| formula | space group | experimental value | method | result |
|---|---|---|---|---|
| EuOsRhSi<sub>2</sub> | I-4m2 | - | r²SCAN | energy above the hull (EAH) 0.0 meV atom⁻¹; cohesive energy 5.89 eV atom⁻¹; density of states at the Fermi energy 0.62 per eV per atom; γ<sub>band</sub> 7.35 mJ/(mol K²); mass density 9.64 g/cm3; formation energy per atom including spin-orbit coupling -0.873 eV atom⁻¹ |
| demicheleite-(Br) (bismuth sulfide bromide) (BiSBr) | Pnma | standard entropy 134 J/(mol K) (at 298 K, from decomposition pressures) | r²SCAN+rVV10 | S<sub>vib</sub> at 50 K 24.9 J/(mol K); S<sub>vib</sub> at 100 K 55.5 J/(mol K); S<sub>vib</sub> at 200 K 98.1 J/(mol K); S<sub>vib</sub> at 298 K 125.7 J/(mol K); S<sub>vib</sub> at 600 K 176.7 J/(mol K); S<sub>vib</sub> at 1000 K 214.8 J/(mol K) |
| Ga<sub>5</sub>InSn | P4/mmm | - | r²SCAN | energy above the hull (EAH) 169 meV atom⁻¹; cohesive energy 2.67 eV atom⁻¹; density of states at the Fermi energy 0.40 per eV per atom; γ<sub>band</sub> 6.65 mJ/(mol K²); mass density 6.46 g/cm3; formation energy per atom including spin-orbit coupling 0.170 eV atom⁻¹ |
| IrNa<sub>2</sub>O<sub>6</sub>Y | P2<sub>1</sub>/c | - | r²SCAN | energy above the hull (EAH) 48 meV atom⁻¹; cohesive energy 4.87 eV atom⁻¹; density of states at the Fermi energy 0.44 per eV per atom; γ<sub>band</sub> 10.3 mJ/(mol K²); mass density 5.60 g/cm3; formation energy per atom including spin-orbit coupling -1.837 eV atom⁻¹ |
| Ge<sub>2</sub>Sc<sub>3</sub> | Cmme | - | PET-MAD, harmonic, at constant volume, on a structure that the potential relaxed and DFT didn't | constant-volume heat capacity C<sub>V</sub> at 298 K (MLIP, harmonic approximation) 116.5 J/(mol K) |
| PdZn<sub>2</sub>Zr<sub>3</sub> | P4/mmm | - | PBEsol+DMFT | Sommerfeld parameter γ 11.286 mJ/(mol K²) |
| Hf6CoSe2 | P-62m | - | PBEsol+DMFT | Sommerfeld parameter γ 11.547 mJ/(mol K²) |
| LaFe2Si | R3m | - | PBEsol+DMFT | Sommerfeld parameter γ 29.272 mJ/(mol K²) |